Computed values

C18H20MnN4O8 [P-1]
functional: r²SCAN+rVV10 shifted to the HSE06 gap
refractive index at 589 nm (at 50° from b): 1.61
refractive index at 589 nm (at 41° from b): 1.79
refractive index at 589 nm (at 38° from c): 3.25

hafnium selenide (Hf2Se3) [#11]
functional: r2SCAN
elastic constant (C11): 85.3 GPa
elastic constant (C12): 24.9 GPa
elastic constant (C13): 47.0 GPa
elastic constant (C22): 119 GPa
elastic constant (C23): 50.0 GPa
elastic constant (C33): 119 GPa

Ti2NbC3 [Pnma]
functional: r2SCAN
bulk modulus: 281 GPa

AuCuAl [Ama2]
functional: PET-MAD-S 1.6 (machine-learned potential)
volume: 14 Å³/atom

barium iron sulfide (Ba5Fe4S11) [#31]
functional: r²SCAN+rVV10
elastic constant (C11): 68.2 GPa
elastic constant (C12): 36.8 GPa
elastic constant (C13): 26.4 GPa
elastic constant (C22): 46.2 GPa
elastic constant (C23): 28.1 GPa
elastic constant (C33): 87.0 GPa

IrKAsO6 [#149]
functional: r2SCAN
electrons per atom (filled shells, K 3p): 6.0
band centre from the valence band top (filled shells, K 3p): -11.21 eV
electrons per atom (filled shells, Ir 5d): 6.1
band centre from the valence band top (filled shells, Ir 5d): -4.69 eV
electrons per atom (filled shells, As 4s): 0.7
band centre from the valence band top (filled shells, As 4s): -9.43 eV

BSe [R-3m]
functional: r²SCAN+rVV10
energy above hull: 12 meV/atom
cohesive energy: 4.73 eV/atom
density: 4.59 g/cm³

ZrBe2 [P6/mmm]
functional: r2SCAN
mean energy of a set of vacancies: 2.57 eV

Sc2Ba3O5S [#123], electrons
functional: HSE06 + spin-orbit coupling
Seebeck coefficient at 600 K (doping 1e+18 per cm³): -543 μV/K
Seebeck coefficient at 600 K (doping 1e+19 per cm³): -348 μV/K
Seebeck coefficient at 600 K (doping 1e+20 per cm³): -174 μV/K
Seebeck coefficient at 600 K (doping 1e+21 per cm³): -62 μV/K

LuBiB2O6 [#148], substitutional tin impurity at the bismuth site
functional: r²SCAN with HSE06 band edges
transition level above valence band (+1/-1): 2.82 eV
transition level below conduction band (+1/-1): 2.43 eV

YAsP4 [#11]
functional: r2SCAN
elastic constant (C46): -4.6 GPa

Ag(111) deposited on BaMg2Sb2(0001)
functional: r²SCAN+rVV10
shortest distance across: 2.61 Å
interface dipole: 1.07 eV

η-AuSn4 [Ccce]
functional: r²SCAN+D3(BJ)+SOC
volume: 25 Å³/atom
expt.: AuSn4 (Aea2): volume 24.84 Å³/atom (diffraction)

AuSeO3Br [#2]
functional: r²SCAN+rVV10
mean Bader basin volume (Au): 18.4 Å³
mean Bader basin volume (Se): 15.7 Å³
mean Bader basin volume (Br): 34.0 Å³
mean Bader basin volume (O): 13.7 Å³

polar orthorhombic hafnium dioxide [#29], substitutional lanthanum impurity at the hafnium site complexed with a substitutional fluorine impurity at the oxygen site
functional: PBE0
binding energy (positive if they attract) (F_O(+1) + La_Hf(0) → F_O–La_Hf(+1)): 0.23 eV
binding energy (positive if they attract) (F_O(+1) + La_Hf(-1) → F_O–La_Hf(0)): 0.38 eV
binding energy (positive if they attract) (F_O(-1) + La_Hf(-1) → F_O–La_Hf(-2)): 0.35 eV

SiB5C [#12]
functional: r2SCAN
density: 2.54 g/cm³
energy above competing phases: 107 meV/atom
cohesive energy: 6.18 eV/atom